r²SCAN+rVV10 with HSE06 band edges gives S_O in C12H12Br2CdN2O2 (P-1) a 0–0 transition energy for electron capture starting from charge state +2 of 3.15 eV, a reorganization energy for electron capture by the q = +2 defect of 1.07 eV, a ⟨ħω⟩ (e⁻ capture, initial q = +2) of 43 meV, a classical barrier height E_b for radiationless electron capture at defect charge +2 of 1.00 eV, an emission maximum assuming radiative electron capture by a center of charge +2 of 2.07 eV and a full width at half maximum of the emission band at 300 K for electron capture at charge +2 of 0.61 eV.
r2SCAN meta-GGA predicts that Ta4GeB (P4/mcc) has a real permittivity ε′ at 633 nm of 6.9 and an optical dielectric constant (imaginary part, 633 nm) of 24.
r²SCAN+U predicts that Co2Ti3Nb(PO4)6 (R3) has a splitting between the top valence band and the next same-spin band of 0.20 eV.
r2SCAN meta-GGA predicts that LaRh4Ge6 (I-42m) has a formation energy of -0.62 eV per atom.
HSE06 hybrid DFT predicts that InSnCu4 (F-43m) has a lowest q = 0 optical phonon frequency ν_opt (minus sign if imaginary) of 61.09 1/cm.
r2SCAN meta-GGA predicts that Ti3IrS6 (R-3) has an elastic constant C15 of -2.6 GPa.
PET-MAD-S 1.6 (machine-learned potential) predicts that NiAs-type AuSn (remark: without LO-TO splitting) has a maximum zone-center phonon frequency (no LO-TO splitting) of 160 1/cm.
r2SCAN meta-GGA gives U2W2C3 (C2/m) a magnetic moment of 0.00 μB per atom.
r2SCAN meta-GGA gives Ta2MnRh9 (P4/mmm) a Mn magnetic moment of 3.82 Bohr magnetons.
HSE06 hybrid DFT predicts that h-BN (P63/mmc) has a theoretical minimum direct band gap of 4.817 eV. Experimentally, BN (hexagonal (h-BN), P63/mmc) has a smallest direct gap of 6.4 eV (film, 300 K, photocurrent spectroscopy).
r2SCAN meta-GGA gives CoTe (P6_3/mmc) a L* value of 75, an a* (CIELAB colour) of 2, a colour coordinate b* of 4 and a C* value in CIELAB color space of 5.
r²SCAN+U predicts that Sr2MnAsO6 (I4/m) has a ⟨μ_spin(Mn)⟩ including induced moments of 4 Bohr magnetons.